DFT results

formula, space group, system, experiment, method, Sommerfeld parameter γ [mJ/(mol K²)]
MgSc2Pd3, "P4/mmm, No. 123", -, -, PBEsol+DMFT, 7.038
C49 TiSi2, -, "(100) biaxial strain, ε = +1%", "TiSi2 (Fddd): Sommerfeld coefficient 3.36 mJ/(mol K²) (from 1.6 to 22 K, from the heat capacity, on a single crystal)", PBEsol+DMFT, 1.848
TiHfZn4, F-43m, on the lattice of TiNbZn4, -, PBEsol+DMFT, 32.484
Co4PdNi, P-6m2, -, -, PBEsol+DMFT, 101.10
Hf5MoFe4, "P4/mmm, No. 123", -, -, PBEsol+DMFT, 15.63
CoNiCu3, Imm2, -, -, PBEsol+DMFT, 65.80
VFe3, "Pm-3m, No. 221", -, -, PBEsol+DMFT, 32.636
Ca2V2N3, "C2/m, No. 12", lattice parameters set to Ca2Fe2N3 values, -, PBEsol+DMFT, 6.230
RuPt7Al8, "Pm-3m, No. 221", -, -, PBEsol+DMFT, 17.17
IrRh2In4, -, "(10-11) film, about 8 Å thick (on the ordered crystal's own axes), with Al for the outermost In", -, PBEsol+DMFT, 8.610
CoB, P-6m2, on the lattice of RuB, unstrained CoB (Pnma): Sommerfeld coefficient 0.66 mJ/(mol K²), PBEsol+DMFT, 5.976
MoPt, P4/mmm, -, -, PBEsol+DMFT, 5.186
SrRu2Pb2, "I4/mmm, No. 139", -, -, PBEsol+DMFT, 7.060
Nb3Ir, Pm-3n, -, -, PBEsol+DMFT, 8.264
Ru3Ir2Co(10-10) surface, "P-3m1, No. 164", 4.6-Å-thick slab, -, PBEsol+DMFT, 50.268
WIrNi4, "F-43m, No. 216", -, -, PBEsol+DMFT, 24.978